Computed values

## Ag$_2$GeS$_3$ (space group P2$_1$/c)
r²SCAN + spin-orbit coupling results
r2SCAN gap with the coupling: 1.32 eV
experiment: Ag2GeS3 (Cmc21): band gap = 2.04 eV (powder, UV-vis diffuse reflectance)

## CdSe (space group P42/mnm)
r²SCAN + spin-orbit coupling results
r2SCAN gap with the coupling: 1.12 eV
experiment: CdSe (phase not stated): band gap = 1.8 eV (300 K, direct; wurtzite or zinc blende not distinguished)

## Cs$_3$Tl(SeO$_4$)$_2$ (space group P$\bar{3}$m1)
r²SCAN + spin-orbit coupling results
r2SCAN gap with the coupling: 3.93 eV

## LiOH (lithium hydroxide) (space group P4/nmm)
r²SCAN + spin-orbit coupling results
r2SCAN gap with the coupling: 4.96 eV

## K$_4$Na$_2$BiAs (space group P$\bar{6}$m2)
r²SCAN + spin-orbit coupling results
r2SCAN gap with the coupling: 0.00 eV

## C$_{12}$H$_{11}$N$_3$O$_5$ (space group P2$_1$)
r²SCAN + spin-orbit coupling results
r2SCAN gap with the coupling: 2.30 eV

## Au$_2$GeTe$_2$ (space group P2$_1$/c)
r²SCAN + spin-orbit coupling results
r2SCAN gap with the coupling: 0.38 eV

## CsPtHCl6 (space group P1)
r²SCAN + spin-orbit coupling results
r2SCAN gap with the coupling: 1.71 eV